First-principles data

Ti4PdCu (Cmmm) by PBEsol+DMFT -> electronic heat capacity coefficient γ 9.246 mJ/(mol K²)
BaAgBi (P6_3/mmc) by r²SCAN+rVV10 -> volume at 300 K 33.13 Å³/atom, density at 300 K 7.59 g/cm³, static bulk modulus 38 GPa, bulk modulus at 0 K 37 GPa, bulk modulus at 300 K 36 GPa, heat capacity at constant pressure at 300 K 75.0 J/(mol K); vs observed: volume = 32.17 Å³/atom (293 K, diffraction)
Ti2VMn2C2 (I4/mmm), double counting: fixed, bands: r2scan, kelvin: 600 by r²SCAN+DMFT at 600 K with a fixed double counting -> magnetic ions' share of the states at the poorer edge of the gap by DMFT, taken as 0 if there is no gap or a wide band sets it 0.00 %, electronic heat capacity coefficient by DMFT 22.4 mJ/(mol K²)
CaRhSb2(11-20) surface (R3m), 4.3-Å-thick slab by PBEsol+DMFT -> electronic heat capacity coefficient γ 10.052 mJ/(mol K²)
NiS2 (P21/c) by r²SCAN+rVV10 -> energy above hull 109 meV/atom, cohesive energy 4.04 eV/atom, states at Fermi level 0.05 per eV per atom, unenhanced Sommerfeld coefficient 0.33 mJ/(mol K²), density 4.13 g/cm³; vs observed: NiS2 (Pa-3): density = 4.435 g/cm³ (300 K)
Hf4CoNi3 (Pmm2) by r2SCAN -> energy above hull 30 meV/atom, cohesive energy 5.96 eV/atom, states at Fermi level 0.67 per eV per atom, unenhanced Sommerfeld coefficient 12.64 mJ/(mol K²), density 12.39 g/cm³, formation energy with spin-orbit coupling -0.458 eV/atom
Sr3TiRuO7 (I4mm) by r2SCAN -> energy above hull 6 meV/atom, cohesive energy 5.83 eV/atom, states at Fermi level 0.11 per eV per atom, unenhanced Sommerfeld coefficient 3.1 mJ/(mol K²), density 5.58 g/cm³
Y2Ru5GeB2 (P4/mbm) by r2SCAN -> energy above hull 42 meV/atom, cohesive energy 6.11 eV/atom, states at Fermi level 0.72 per eV per atom, unenhanced Sommerfeld coefficient 16.9 mJ/(mol K²), density 9.26 g/cm³
IrRhCo8 (P2/m), superlattice period 1 + 1 by PBEsol+DMFT -> electronic heat capacity coefficient γ 107.3 mJ/(mol K²)
MgSc2S3 (P-3m1) by r2SCAN -> energy above hull 23 meV/atom, cohesive energy 5.06 eV/atom, states at Fermi level 0.35 per eV per atom, unenhanced Sommerfeld coefficient 4.98 mJ/(mol K²), density 3.28 g/cm³
YAg3Al (P2_1/m) by r2SCAN -> energy above hull 78 meV/atom, cohesive energy 3.51 eV/atom, states at Fermi level 0.39 per eV per atom, unenhanced Sommerfeld coefficient 4.60 mJ/(mol K²), density 7.46 g/cm³
PtSnMoSe6 (P3m1) by PBEsol+DMFT -> electronic heat capacity coefficient γ 5.382 mJ/(mol K²)